We ran DFT-PBEsol on LiHgAs in F-43m and found that its cell volume per atom is 20.7 Å³/atom.
When Ba1 La1 O4 Sc1 in I4mm is calculated with DFT-PBE, the cell volume per atom is 15.6 Å³/atom.
When Cs1 Cu1 S3 Zr1 in Cmcm is calculated with r²SCAN+rVV10, the cell volume per atom is 23.6 Å³/atom.
When HgMg3S3Te in Cm is calculated with SevenNet-l3i5 (machine-learned potential), the cell volume per atom is 26.5 Å³/atom.
We ran DFT (r2SCAN) on Cu2 La1 Sn2 in P4/nmm and found that its cell volume per atom is 21.5 Å³/atom. As measured, Cu2 La1 Sn2 (P4/nmm) has a volume of 20.94 Å³/atom (diffraction).
We ran DFT-PBEsol on K1 P2 Rh2 in I4/mmm and found that its cell volume per atom is 19.4 Å³/atom. Measurements on it find a volume of 19.59 Å³/atom (diffraction).
We ran r²SCAN+rVV10 on In2 Nb3 Tc3 Te6 in P-6 and found that its cell volume per atom is 25.4 Å³/atom.
When Au1 Br3 K1 in C2/m is calculated with r²SCAN+rVV10, the cell volume per atom is 31.3 Å³/atom.
When In1 Li1 Si1 in F-43m is calculated with MS2, the cell volume per atom is 20.0 Å³/atom.
We ran DFT (r2SCAN) on BiBO3 in Pnma and found that its cell volume per atom is 12.0 Å³/atom. Measurements on BiBO3 (P21/c) find a volume of 13.07 Å³/atom (diffraction).
When Co3 Ni2 Rh1 in P-62m is calculated with DFT (r2SCAN), the cell volume per atom is 11.3 Å³/atom.
We ran PET-OMAD-S (machine-learned potential) on chalcopyrite silver indium telluride and found that its cell volume per atom is 33.2 Å³/atom. When it is measured, the volume is 33.02 Å³/atom (diffraction).